DFT results

TiV5Ru6 intermetallic (Immm) was studied in DFT (r2SCAN), where its Ti 3d electron count per atom (filled states) equals 2.8, its EF-referenced center of mass of the occupied Ti 3d partial DOS equals -3.16 eV, its V 3d electron count per atom (filled states) equals 3.8, its EF-referenced center of mass of the occupied V 3d partial DOS equals -2.69 eV, its Ru 4d electron count per atom (filled states) equals 7.3 and its EF-referenced center of mass of the occupied Ru 4d partial DOS equals -3.53 eV.
Within EAM (force field), Ti2CuAl2 intermetallic (R3m) is found to have a min. optical phonon freq. at Γ (imag. as negative) of 63.14 1/cm.
TiNiGe (P-6m2) was studied in DFT (r2SCAN), where its volume equals 13.7 Å^3/atom.
Al3IrNiRhZr3 (P-6) was studied in DFT (r2SCAN), where its volume equals 16.8 Å^3/atom.
Within DFT (r2SCAN), the zirconium tin sulfide Zr5Sn3S (P63/mcm) is found to have a Zr 4d PDOS at EF (states/eV/Zr atom) of 0.64, a Sn 5s PDOS at EF (states/eV/Sn atom) of 0.003, a Sn 5p PDOS at EF (states/eV/Sn atom) of 0.066 and a S 3p PDOS at EF (states/eV/S atom) of 0.057.
Within DFT (r2SCAN), MgZr2Pt9 intermetallic (P4/mmm) is found to have a Zr 4d PDOS at EF (states/eV/Zr atom) of 0.16 and a Pt 5d PDOS at EF (states/eV/Pt atom) of 0.60.
Within DFT (r2SCAN), a neutral vacancy on the sulfur sublattice in FNaO4SZn (C2/c) (32-atom cell) is found to have a mean radial shift ⟨Δr⟩ of the defect's first neighbours (negative if inward) of -0.193 Å and a maximum change in position of a host atom of 0.276 Å.
Palladium incorporated on the copper sublattice in AgCu2PS4 (Pmn21) (6.25% Pd) was studied in hybrid DFT (HSE06), where its calculated gap between the highest occupied and lowest unoccupied levels equals 1.272 eV, its net spin magnetic moment per cell equals 1 Bohr magnetons and its maximum atom-resolved spin moment equals 0.536 Bohr magnetons.
Within DFT (r2SCAN), BaLaO6RuSr (R3) (-1.5% uniaxial strain along [11-20]) (remark: not the ground state) is found to have a min. optical phonon freq. at Γ (imag. as negative) of 68.50 1/cm.
In0.4375Al0.5625P/AlAs on AlAs(001) was studied in HSE06 + spin-orbit coupling, where its Ev(In0.4375Al0.5625P) - Ev(AlAs) equals -0.236 eV, its calculated energy gap of In0.4375Al0.5625P equals 2.153 eV and its calculated energy gap of AlAs equals 1.992 eV.
Au4Ag2Li2Cd intermetallic (C2/m) was studied in PET-OMAD-S (machine-learned potential), where its bulk modulus K equals 99 GPa.
Ir2Zn3Sn5 intermetallic (P4/mmm) was studied in DFT (r2SCAN) (remark: the magnetic order is undecided), where its maximum atomic magnetic moment μ_max equals 0.13 Bohr magnetons, its saturation magnetization equals 0.02 T, its absolute value of the spin polarization at EF equals 1 % and its FM stabilisation energy against the most favourable competing order equals 1 meV per magnetic atom.
the silver indium antimonide Ag6InSb (P-6m2) was studied in MS2 (remark: doubtful: it includes the strain energy of another functional's geometry), where its ΔEf equals -0.03 eV/atom.
Within r2SCAN+rVV10, Ba2ThSe4 (Pbam) is found to have a bulk modulus K of 43 GPa.
the rubidium manganese chromium sulfide Rb2MnCrS4 (Fddd) was studied in r2SCAN+rVV10, where its magnetization M equals 0.00 μ_B/atom.
Within DFT-PBEsol, BaIrGeO6 (P312) (remark: not the ground state; doubtful) is found to have a Voigt–Reuss–Hill shear modulus of 37.43 GPa, an E_VRH of 99.80 GPa, an elastic tensor component C11 of 204.1 GPa, an elastic tensor component C12 of 108.5 GPa, an elastic tensor component C13 of 57.00 GPa and an elastic tensor component C33 of 111.2 GPa.
the lanthanum platinum gallium silicide La2Pt6GaSi (Pmmn) was studied in DFT (r2SCAN), where its volume-normalized absorption cross section of a small nanosphere in water (400–700 nm) equals 18 μm²/μm³ and its volume-normalized absorption cross section of a small nanosphere in water (700–1350 nm) equals 5.9 μm²/μm³.
Ti2Nb3 intermetallic (R-3m) was studied in DFT (r2SCAN), where its volume equals 17.6 Å^3/atom.
NaInPbO4 (I-4) was studied in SevenNet-l3i5+D3(BJ) (machine-learned potential), where its min. optical phonon freq. at Γ (imag. as negative) equals 105.6 1/cm.
Within DFT (r2SCAN), lutetium aluminum garnet (Al5Lu3O12) is found to have a calculated lowest direct bandgap of 5.33 eV. When Al5Lu3O12 (Ia-3d) is measured, the optical gap is 7.28 eV (8 K, host exciton peak).
Within DFT (r2SCAN), N2SeZr2 (P-3m1) is found to have an elastic constant C11 of 270 GPa, an elastic constant C12 of 128 GPa, an elastic constant C13 of 93.1 GPa, an elastic constant C33 of 263 GPa, an elastic constant C44 of 96.3 GPa and an elastic constant C14 of 13.8 GPa.
Within hybrid DFT (HSE06), NbRh intermetallic (P4/mmm) (+3.6% shear strain between [100] and [001]) (remark: without LO-TO splitting) is found to have a highest optical phonon frequency at Γ of 227 1/cm.
Holes in GeSn3Te4 (R3m) was studied in HSE06 + spin-orbit coupling, where its S (300 K, doping 1e+18 cm⁻³) equals 259 uV/K, its S (300 K, doping 1e+19 cm⁻³) equals 104 uV/K and its S (300 K, doping 1e+20 cm⁻³) equals 92 uV/K.
Within rVV10, the platinum gallium arsenide Pt5GaAs (P4/mmm) is found to have a volume of 16.8 Å^3/atom.
RbMgSbI6 (P312) (at 6 GPa) was studied in DFT (r2SCAN), where its min. optical phonon freq. at Γ (imag. as negative) equals -34.52 1/cm, its average high-frequency dielectric constant equals 5.199, its long-wavelength index of refraction (isotropic average) equals 2.280 and its ne − no equals -0.114.
cubic ZnS (110)/orthorhombic CaPtO3 (110) was studied in r2SCAN+rVV10 with HSE06 band edges, where its Ev(ZnS) - Ev(CaPtO3) equals -0.78 eV and its Ec(ZnS) - Ec(CaPtO3) equals -0.49 eV.
Within PBEsol+DMFT, WNi4Al intermetallic (F-43m) is found to have a calculated Eg of 0.00 eV.
Within hybrid DFT (HSE06), As2MgO6 (P42/mnm) is found to have a calculated Eg of 2.86 eV.
Within r2SCAN+U, the indium tungsten oxide InWO4 (C2/m) is found to have a bulk modulus K of 216 GPa.
Within DFT (r2SCAN), Ti3Mo2 (R-3m) (+1% biaxial strain in the (0001) plane) (remark: without LO-TO splitting) is found to have a highest optical phonon frequency at Γ of 250 1/cm.
SSiZr (P4/nmm) was studied in DFT (r2SCAN), where its Δa/a (%) per 1% ΔV/V equals 0.28 and its percent change in lattice parameter c per 1% change in volume equals 0.44.
AsPdS (Pbcn) was studied in hybrid DFT (HSE06), where its calculated Eg equals 1.46 eV.